formula, symmetry, functional, estimated Ce³⁺ 5d–4f photoluminescence (PL) energy [eV]
M'-gadolinium tantalate, -, "an estimate of Ce³⁺'s light (PBEsol ΔSCF and a learned potential's force constants, scaled to measurement)", 2.84
Sr₃Al₂N₄, Pnna, "an estimate of Ce³⁺'s light (r²SCAN+U ΔSCF and a learned potential's force constants, scaled to measurement)", 2.06
LaYI2Cl4, R32, "an estimate of Ce³⁺'s light (r²SCAN+U ΔSCF and a learned potential's force constants, scaled to measurement)", 3.09
Sr3AlHO4, I4/mcm, "an estimate of Ce³⁺'s light (PBEsol ΔSCF and a learned potential's force constants, scaled to measurement)", 2.90